First-principles data

* half-Heusler InLiGe: PBEsol mean atomic volume 20.7 A^3/atom
* L12 LuAl3 in Pm-3m: PBEsol (remark: doubtful) mean Fermi velocity ⟨v_F⟩ 7.491 10⁵ m/s
* wurtzite AlN in P63mc, at 5 GPa: GW (G₀W₀@PBE) computed smallest valence-to-conduction band gap at the same k-point 5.878 eV [experiment: AlN (wurtzite, P63mc) at ambient pressure: band gap 6.2 eV (300 K, direct)]
* monoclinic AgBS3 in Cc: HSE06 computed direct band gap 2.51 eV
* brucite MgH2O2 in P-3m1: HSE06@PBE computed bandgap 6.50 eV
* rock-salt TiN in Fm-3m, +2% uniaxial strain along [111]: PBEsol mean atomic volume 9.4 A^3/atom [experiment: unstrained TiN (Fm-3m): volume 9.51 Å³/atom (diffraction)]
* trigonal La2SbI2 in P-3m1: vdW-DF-cx energy per unit area required to peel a layer from the bulk 13.5 meV/Å^2
* tetragonal MoTiGe4 in P4/mmm: PBEsol crystal density 7.915 g/cm3, average nearest-neighbour interatomic distance 2.705 angstrom, lattice constant a 3.297 angstrom, cell length c 8.383 angstrom, average distance from the Ti site to its 10 nearest neighbors 2.743 angstrom
* monoclinic ZnNa2SiO4 in Pc: r2SCAN computed direct band gap 4.07 eV
* ballistically displaced Cd in GaSb subjected to −2.5% strain: PBEsol Frenkel pair formation energy 2.36 eV
* hcp Pb in P63/mmc: PBEsol (remark: without LO-TO splitting) top zone-centre optical mode 66 cm⁻¹
* Ca2Os3B5 in C2: r2SCAN crystal density 8.38 g/cm3, cohesive energy E_c 6.39 eV per atom, DOS at E_F 0.325 per eV per atom
* hexagonal SrLiPO4: r2SCAN+rVV10 magnetic moment per atom 0.00 μ_B/atom
* Rb2AgSb in Cmcm: r2SCAN+rVV10 crystal density 4.51 g/cm3, formation energy ΔE_cp relative to the most competing phases -21 meV per atom, cohesive energy E_c 2.37 eV per atom
* tetragonal Hf2BiRbO6 in P4mm: HSEsol mean atomic volume 14.1 A^3/atom
* beta-HgS: PBEsol formation enthalpy -0.18 eV per atom [experiment: formation enthalpy -54 kJ/mol, or -0.28 eV/atom (black, cubic, 298 K)]
* monoclinic Mn3Mg2Li6O8 in C2: r2SCAN computed direct band gap 2.19 eV
* tetragonal ZrMgSc4Si4 in P4/m: r2SCAN crystal density 3.56 g/cm3, formation energy ΔE_cp relative to the most competing phases 52 meV per atom, cohesive energy E_c 4.95 eV per atom, DOS at E_F 0.67 per eV per atom
* triclinic NbSiS2Br6 in P-1: r2SCAN+D4 formation enthalpy -0.95 eV per atom
* α-ZnCl2: r2SCAN+rVV10 ε_s 5.2
* tetragonal Ga5NiU in P4/mmm: r2SCAN highest magnetic moment on any atom 2.15 Bohr magnetons, magnetic polarization J 0.00 T, magnitude of the spin polarization at the Fermi level 0.0 %, E(lowest non-FM order) − E(FM) -117 meV per magnetic atom
* tetragonal RhMg2 in I4/mmm: phonons alone in r2SCAN, at 300 K electron λ_mfp (300 K, r2SCAN) 22.6 nm
* monoclinic Au4NiFe3 in P2/m: EAM (force field) mean atomic volume 14.1 A^3/atom
* hexagonal InPtTh in P-62m: r2SCAN formation enthalpy -1.08 eV per atom